{"compound": "Zr₃ScN₄", "space_group": "Pm3̄m", "method": "PET-OMAD-S (machine-learned potential)", "enthalpy of formation [eV/atom]": -2.04}
{"compound": "fcc Rb", "method": "DFT-r2SCAN", "enthalpy of formation [eV/atom]": 0.00}
{"compound": "RbClO₄", "space_group": "P4₂/nmc", "method": "DFT-r2SCAN", "enthalpy of formation [eV/atom]": -0.71, "measured": "RbClO4 (Pnma): formation enthalpy = -437.2 kJ/mol (298.15 K, evaluated thermochemical table)"}
{"compound": "Al₃NP₂", "space_group": "P3m1", "method": "PET-OMAD-S (machine-learned potential)", "enthalpy of formation [eV/atom]": -0.59}
{"compound": "La3Cd2Hg", "space_group": "P-3m1", "method": "PET-MAD-S 1.6 (machine-learned potential)", "enthalpy of formation [eV/atom]": -0.44}
{"compound": "Y4P3", "space_group": "I4/mmm", "method": "r²SCAN+rVV10", "enthalpy of formation [eV/atom]": -1.58}
{"compound": "CaSi₂", "space_group": "P6₃/mmc", "method": "r²SCAN+rVV10", "enthalpy of formation [eV/atom]": -0.37, "measured": "CaSi2 (R-3m): formation enthalpy = -151.04 kJ/mol"}
{"compound": "PrN", "space_group": "P6₃mc", "method": "DFT-PBE", "enthalpy of formation [eV/atom]": -1.20, "measured": "PrN (rock salt, Fm-3m): formation enthalpy = -327 kJ/mol"}
{"compound": "Ru₂Rh₄Pt₃B", "space_group": "C2/m", "method": "DFT-r2SCAN", "enthalpy of formation [eV/atom]": -0.03}
{"compound": "LiMnPdGe", "space_group": "F4̄3m", "method": "DFT-r2SCAN", "enthalpy of formation [eV/atom]": -0.45}
{"compound": "Lu₃RhO₆", "space_group": "R3̄", "method": "DFT-r2SCAN", "enthalpy of formation [eV/atom]": -3.12}
{"compound": "Sr₃Nb₂O₈", "space_group": "R3̄m", "method": "DFT-r2SCAN", "enthalpy of formation [eV/atom]": -3.14}
{"compound": "half-Heusler LiZnAs", "method": "DFT (LDA)", "enthalpy of formation [eV/atom]": -0.52}
{"compound": "RbAuO", "space_group": "Cmcm", "method": "DFT-PBE", "enthalpy of formation [eV/atom]": -0.78}
{"compound": "Ti3B2Si", "space_group": "P63/mmc", "method": "AM05", "remark": "doubtful: it includes the strain energy of another functional's geometry", "enthalpy of formation [eV/atom]": -0.47}
{"compound": "Y₃AsS₂", "space_group": "Immm", "method": "DFT-r2SCAN", "enthalpy of formation [eV/atom]": -2.15}
{"compound": "Cs₂LaBiSe₄", "space_group": "R3̄m", "method": "HSE06+D3", "enthalpy of formation [eV/atom]": -1.48}
{"compound": "Cs₂RbI₃", "space_group": "P6₃/mcm", "method": "HSEsol", "enthalpy of formation [eV/atom]": -1.65}
{"compound": "As3PTe2S3", "space_group": "P21/m", "method": "r²SCAN+D4", "enthalpy of formation [eV/atom]": -0.03}
{"compound": "BaCO₃", "space_group": "R3m", "method": "DFT-r2SCAN", "enthalpy of formation [eV/atom]": -2.43, "measured": "BaCO3 (Pnma): formation enthalpy = -1198 kJ/mol (298 K)"}
{"compound": "Ge2SSe", "space_group": "Amm2", "method": "r²SCAN+rVV10", "enthalpy of formation [eV/atom]": -0.20}
{"compound": "Ba3CdF8", "space_group": "Pm-3m", "method": "DFT-PBEsol", "enthalpy of formation [eV/atom]": -3.44}
{"compound": "Bi₂NiMnO₆", "space_group": "R3", "method": "r²SCAN+U", "enthalpy of formation [eV/atom]": -1.50}
{"compound": "SiO₂", "space_group": "I4₁/amd", "method": "revPBE", "enthalpy of formation [eV/atom]": -2.31, "measured": "SiO2 (alpha, P3121): formation enthalpy = -910.94 kJ/mol, or -3.1471 eV/atom (298 K)"}
{"compound": "NaTaO₂", "space_group": "P6̄m2", "method": "DFT-HSE06", "enthalpy of formation [eV/atom]": -2.28}
{"compound": "HfMnP", "space_group": "Pnma", "method": "DFT-PBE", "enthalpy of formation [eV/atom]": -1.00}
{"compound": "Zn3V2O8", "space_group": "R-3m", "method": "DFT-r2SCAN", "enthalpy of formation [eV/atom]": -2.13}
{"compound": "Tl3VO4", "space_group": "Imm2", "method": "DFT-r2SCAN", "enthalpy of formation [eV/atom]": -1.69}
{"compound": "Sr₂NbO₃N", "space_group": "Cmc2₁", "method": "r²SCANh", "enthalpy of formation [eV/atom]": -2.70}
{"compound": "Mg₂Ir₅GaB₂", "space_group": "P4/mbm", "method": "DFT-r2SCAN", "enthalpy of formation [eV/atom]": -0.58}
{"compound": "LaThPd₂P₂", "space_group": "P3̄m1", "method": "DFT-r2SCAN", "enthalpy of formation [eV/atom]": -1.38}
{"compound": "TaWCo₆", "space_group": "P6̄m2", "method": "WC", "enthalpy of formation [eV/atom]": -0.20}